First-principles data

r2SCAN+rVV10 and r2SCAN predicts that MgInGaTe4 in I-4 has a strongest Raman line of 98 cm-1, a strongest Raman line percent of area of 54, a strongest Raman line efficiency of 11000 ×10⁻⁹ per cm per sr, a total Raman efficiency of 20000 ×10⁻⁹ per cm per sr and a mean electronic permittivity of 7.77. DFT-r2SCAN gives TlLaS2O6 in No. 15 a field gradient Vzz (S) of -20.3 ×10²¹ V/m², a field gradient's asymmetry (S) of 0.12, a quadrupole coupling size (S) of 34.1 MHz and a highest NQR line (S) of 17.1 MHz. DFT-HSE06 predicts that TiZrO4 in No. 26 has a calculated band gap of 4.31 eV. In the lab, TiZrO4 (alloy, Pbcn) shows a band gap of 3.65 eV (diffuse reflectance at room temperature). DFT-r2SCAN predicts that TiH2 on 4H-SiC(000-1) has an interface energy of 0.86 J/m². r2SCAN+rVV10 with HSE06 band edges predicts that the point defect v_O in SnTiO3 in No. 87 (Wyckoff site 8h, x = 0.05, y = 0.76, z = 0) (remark: further charges may be stable; By its imaginary polar vibration the perfect crystal would distort at 0 K, and these numbers are for the undistorted form) has an emission width at 300 K (hole capture at charge +1) of 0.57 eV. DFT-HSE06 gives Cr2FeSrO8 in No. 164 (+2% strain along [11-20], no Poisson relaxation) a density of states within about 0.4 eV of the Fermi level of 0.148 states/eV per atom, a spin polarisation near the Fermi level of -100 % and a largest spin moment on one atom of 4.055 μB. rVV10 gives C12H10CuN12 in No. 2 ((001) biaxial strain, ε = -1.5%) a largest spin moment on one atom of 0.615 μB, an energy relative to the unstrained cell of 0.446 meV/atom and a mean in-plane stress, positive in tension of -0.482 GPa. r2SCAN+U gives CuHo2Ge4O12 in No. 2 a mean Bader basin volume (Ho) of 13.1 Å³, a mean Bader basin volume (Cu) of 10.5 Å³, a mean Bader basin volume (Ge) of 7.8 Å³ and a mean Bader basin volume (O) of 15.1 Å³. r2SCAN+rVV10 predicts that amorphous ZnGeSiInOx (Zn:Ge:Si:In = 42:30:20:8) (remark: a learned potential made the glass) has a mean Born charge (Ge) of 3.37 e, a mean Born charge (In) of 3.22 e, a mean Born charge (O) of -1.82 e, a mean Born charge (Si) of 3.25 e and a mean Born charge (Zn) of 2.11 e. DFT-r2SCAN gives Co9Fe3Si3B in No. 107 a density of 7.89 g/cm³, an energy above competing phases of 90 meV/atom, a cohesive energy of 5.05 eV/atom and a states at Fermi level of 0.26 per eV per atom. HSE06 + spin-orbit coupling gives hole transport in Pd4Zr2HfSb4 in No. 121 a Seebeck coefficient at 900 K (doping 1e+18 per cm³) of 248 μV/K, a Seebeck coefficient at 900 K (doping 1e+19 per cm³) of 507 μV/K, a Seebeck coefficient at 900 K (doping 1e+20 per cm³) of 326 μV/K and a Seebeck coefficient at 900 K (doping 1e+21 per cm³) of 144 μV/K. r2SCAN+rVV10 predicts that the (001) face of Ba4P2O in No. 139 (Ba-terminated, with P beneath, from the bulk band edges) has a surface ionization energy of 3.13 eV. PET-OMat-S (machine-learned potential) predicts that FeNi5Al2 in I4/mmm has a shear modulus (Hill average) of 75.05 GPa, a Young's modulus (Hill average) of 195.5 GPa, an elastic constant C11 of 276.8 GPa, an elastic constant C12 of 61.31 GPa, an elastic constant C13 of 147.9 GPa and an elastic constant C33 of 225.6 GPa. r2SCAN+rVV10 with HSE06 band edges gives SrF2(110) on top of SrBi2Ta2O9(110) a valence offset (film less substrate) of -2.73 eV and a conduction offset (film less substrate) of 2.61 eV. DFT (LDA) gives L12 InPt3 in No. 221 a density of states within about 0.4 eV of the Fermi level of 0.720 states/eV per atom. r2SCAN+rVV10 predicts that UY2Rb2S6 in No. 12 has a sizes of spin moments (with spin-orbit coupling, U) of 1.77 μB. r2SCAN+rVV10 predicts that C9H14ClNO4 in P-1 has a gap slope with pressure of 20.3 meV/GPa, a calculated gap slope with log volume of -0.24 eV, a calculated least direct gap slope with log volume of 0.02 eV and a hydrostatic bulk modulus of 11.7 GPa. DFT-r2SCAN predicts that Sr11Ba in No. 123 has a cohesive energy of 1.81 eV/atom and a density of 2.62 g/cm³. DFT-r2SCAN predicts that Sn2Ni8Sb in No. 71 has an interband ε2 (0.5 eV) of 55, an interband ε2 (0.75 eV) of 39, an interband ε2 (1 eV) of 39, an interband ε2 (1.25 eV) of 33, an interband ε2 (1.5 eV) of 25 and an interband ε2 (2 eV) of 15. HSE12s gives NiCoZrHf in No. 38 (remark: without LO-TO splitting) a highest zone-center phonon of 236 cm⁻¹. DFT-r2SCAN gives the (131) face of CoMnB3 in No. 63 a surface energy of 1.91 J/m². DFT-HSE06 predicts that CoY6Br10 in No. 2 has a sizes of the largest moments within atomic spheres (Co) of 1.21 μB and a sizes of the largest moments within atomic spheres (Y) of 0.12 μB. DFT-HSE06 predicts that Ge2SiN4 in Imma (-1.5% biaxial strain in the (001) plane) has a calculated band gap of 3.62 eV. DFT-r2SCAN gives Sc2Ba3O5S in No. 123 an energy above hull of 0.0 meV/atom, a cohesive energy of 6.11 eV/atom and a density of 5.19 g/cm³. optB86b-vdW predicts that the point defect Zr_Yb in Cr2YbSi2 in No. 139 (1 out of 5) (remark: 4f moments left out) has a density of states within about 0.4 eV of the Fermi level of 0.825 states/eV per atom, a spin polarisation near the Fermi level of 16.20 %, a net spin moment of the cell of 3.064 μB and a largest spin moment on one atom of 0.371 μB. DFT-HSE06 gives Pd2PuSi2 in No. 139 a magnetic moment of 0.00 μB per atom. r2SCAN+rVV10 predicts that VCs2S3 in No. 63 has an energy above hull of 27 meV/atom, a cohesive energy of 4.03 eV/atom and a density of 3.83 g/cm³. r2SCAN + spin-orbit coupling predicts that hole transport in Mg3Si9B36C in No. 160 (remark: The undoped crystal's own electrons and holes change the coefficient by 10 μV/K or more up to 10¹⁸ per cm³ at 900 K, and the second set's often at heavier doping and lower temperature too. Those values hang on the gap, and on giving electrons and holes the same relaxation time. r2SCAN usually makes a gap too narrow. HSE06 gives these bands a gap of 1.64 eV) has a Seebeck coefficient at 900 K (doping 1e+18 per cm³) of 659 μV/K, a Seebeck coefficient at 900 K (doping 1e+19 per cm³) of 515 μV/K, a Seebeck coefficient at 900 K (doping 1e+20 per cm³) of 318 μV/K and a Seebeck coefficient at 900 K (doping 1e+21 per cm³) of 137 μV/K. DFT-PBEsol gives Co3VZr2 in No. 194 a lowest optical phonon at the zone centre (negative if imaginary) of 74.72 cm⁻¹. DFT-r2SCAN predicts that CoB in No. 141 (under biaxial strain of +1% in the (001) plane, other dimensions fixed) has a density of states within about 0.2 eV of the Fermi level of 0.634 states/eV per atom, an energy relative to the unstrained cell of 3.199 meV/atom and a mean in-plane stress, positive in tension of 6.509 GPa. DFT-r2SCAN predicts that Bi2PdMg6 in No. 189 has a quadrupole coupling size (Bi) of 77.1 MHz and a highest NQR line (Bi) of 12.9 MHz. r2SCAN+rVV10 gives Bi2Rh in No. 12 a states at the Fermi level of 0.51 per eV per atom.